Simulation summary

Q: What does r²SCAN+rVV10 give for gadolinium oxide bromide (P4/nmm, no. 129)?
A: The highest spin moment in any atom-centred sphere is 6.85 μ_B.

Task: estimate the r²SCAN+rVV10 result for Fm-3m NbN(100) on Imm2 SrSi6N8(100).
Answer: shortest nearest-neighbour distance across the interface 1.79 Å and interface dipole -2.25 eV

Q: What does r²SCAN+rVV10 give for BiPaS$_4$ (P2/m, no. 10)?
A: The average net Bader charge per Bi atom is 1.39 e, the average net Bader charge per Pa atom is 2.33 e and the average net Bader charge per S atom is -0.93 e.

Task: estimate the r²SCAN+rVV10 result for AsSe$_2$ (C2, no. 5).
Answer: D$_{calc}$ 4.86 g/cc, energy relative to competing phases 15 meV per atom and cohesive energy per atom 2.91 eV/atom

Q: What does r2SCAN give for Ca$_2$B$_8$O$_{13}$(OH)$_2$ (P-1, no. 2)?
A: The stiffness coefficient c$_{11}$ is 190 GPa, the stiffness coefficient c$_{12}$ is 35.6 GPa, the stiffness coefficient c$_{13}$ is 51.6 GPa, the stiffness coefficient c$_{22}$ is 108 GPa, the stiffness coefficient c$_{23}$ is 34.3 GPa and the stiffness coefficient c$_{33}$ is 89.4 GPa.

Task: estimate the r²SCAN+rVV10 result for Li3TlTh2Te6 (C2/m).
Answer: formation energy per atom -1.15 eV/atom

Task: estimate the r2SCAN result for Pt$_2$Ga$_2$Al (P-3m1, no. 164).
Answer: EFG V$_{zz}$ (Ga) -7.91 ×10²¹ V/m², EFG asymmetry (Ga) 0.00, size of the Ga NMR quadrupolar coupling C$_Q$ 32.7 MHz, maximum gallium nuclear quadrupole resonance (NQR) frequency 16.4 MHz, EFG V$_{zz}$ (Al) 4.59 ×10²¹ V/m² and EFG asymmetry (Al) 0.00

Task: estimate the r2SCAN result for BaPd$_3$Au$_9$ (C2/m, no. 12).
Answer: perceptual lightness L* 77, colour parameter a* 2, CIELAB yellow-blue coordinate b* 3 and chroma C* 4

Q: What does HSE12s give for a (10-10) film of Co2Ni2Cu (about 8 Å thick (on the ordered crystal's own axes))?
A: The DOS near E$_F$ (about ±0.2 eV) is 0.225 states/eV per atom, the spin polarization near the Fermi level is 7.31 % and the largest atomic spin magnetic moment is 2.521 μ_B.

Q: What does r²SCAN+rVV10 with HSE06 band edges give for a fluorine atom occupying a sulfur lattice site (F$_\text{S}$) in Ag$_2$CdSnSeS$_3$ (Cm, no. 8) (Wyck. 2a, frac. coords. 0.86 0 0.72, most defect-favoring growth limit)?
A: The E$_{form}$ (E$_F$ at midgap) is 1.04 eV.

Q: What does HSE06 give for LuSc$_2$Sn$_3$O$_6$ (C2/m, no. 12)?
A: The volume is 15.4 Å3/atom.

Task: estimate the r²SCAN+DMFT at 600 K result for Li$_4$NbV$_2$Mo$_5$N$_{12}$ (P321, no. 150) (double counting: following, bands: r2scan, kelvin: 600).
Answer: magnetic-ion share of the DMFT DOS at the gap edge where that share is smaller (0 if gapless or if a wide band sets the gap) 0.00 %

Q: What does r²SCAN shifted to the HSE06 gap give for LiRaYO$_3$ (Cmcm, no. 63)?
A: The RI at 589 nm (along a) is 1.97, the real part of the refractive index for E ∥ b at 589 nm is 1.93 and the c-axis refractive index at 589 nm is 1.92.

Task: estimate the r2SCAN result for a neutral Ru vacancy (next to 6 Ru, 7 Sc and 1 Ti) in Sc5TiRu6 (Cmmm) (36-atom cell, from the pure elements).
Answer: defect formation enthalpy ΔH$_f$ 1.52 eV

Q: What does r²SCAN+rVV10 give for KLaI$_4$ (P2/m, no. 10)?
A: The EFG V$_{zz}$ (K) is 1.23 ×10²¹ V/m², the EFG asymmetry (K) is 0.39, the size of the K NMR quadrupolar coupling C$_Q$ is 1.79 MHz, the maximum potassium nuclear quadrupole resonance (NQR) frequency is 0.915 MHz, the EFG V$_{zz}$ (La) is -8.84 ×10²¹ V/m² and the EFG asymmetry (La) is 0.52.

In the lab, LaNiO3 (phase not stated) shows a band gap of 0 eV (metallic, no gap).
Q: What does HSE06 give for LaNiO$_3$ (Pnma, no. 62)?
A: The theoretical E$_g$ is 0.00 eV.

Q: What does r2SCAN give for PrZnSn (P63/mmc)?
A: The real part of the dielectric constant at a wavelength of 633 nm is 3.0 and the imaginary dielectric function ε$_2$(633 nm) is 19.

Q: What does r²SCAN+U+rVV10 give for Na$_2$MnSnCl$_6$ (R3, no. 146)?
A: The shortest Mn–Cl bond length is 2.51 Å, the shortest Na–Cl bond length is 2.71 Å and the shortest Sn–Cl bond length is 2.76 Å.

Task: estimate the PBEsol result for CaCu$_2$Sn$_2$ (I4/mmm, no. 139).
Answer: formation energy per atom -0.30 eV/atom

Task: estimate the LDA result for Hf$_3$As$_4$ (I-43d, no. 220) (remark: doubtful: it includes the strain energy of another functional's geometry).
Answer: formation energy per atom -0.86 eV/atom

Q: What does r²SCAN+rVV10 with HSE06 band edges give for HfS$_2$(0001) contacted by WSi$_2$(001) (remark: this method failed a lab check: a barrier's change between two metals on one substrate)?
A: The E$_c$ − E$_F$ at the interface is 0.22 eV and the E$_F$ − E$_v$ at the interface is 1.63 eV.

Task: estimate the r2SCAN result for Ba2In5Ge3 (P-4m2).
Answer: unscreened Drude plasma energy 4.06 eV, unscreened plasma energy (minimum over polarisation directions) 1.04 eV, ħω of the lowest plasmon 11.00 eV, −ε$_1$/ε$_2$ at 633 nm 0.10, solar absorptance of an opaque sample 36 % and T$_{lum}$ (film thickness 10 nm) 18 %

Experiment gives N2 (Pa-3) an optical gap of 8.5 eV (film, 6 K, VUV absorption).
Q: What does HSE06+D3 give for elemental nitrogen (P6$_3$/mmc, no. 194)?
A: The theoretical smallest valence-to-conduction band gap at the same k-point is 9.332 eV and the median energy of optical excitations is 13.95 eV.

Task: estimate the r²SCAN+U result for Pu$_7$PBr$_{12}$ (R-3, no. 148).
Answer: occupied Br 4p band centre relative to E$_F$ -4.91 eV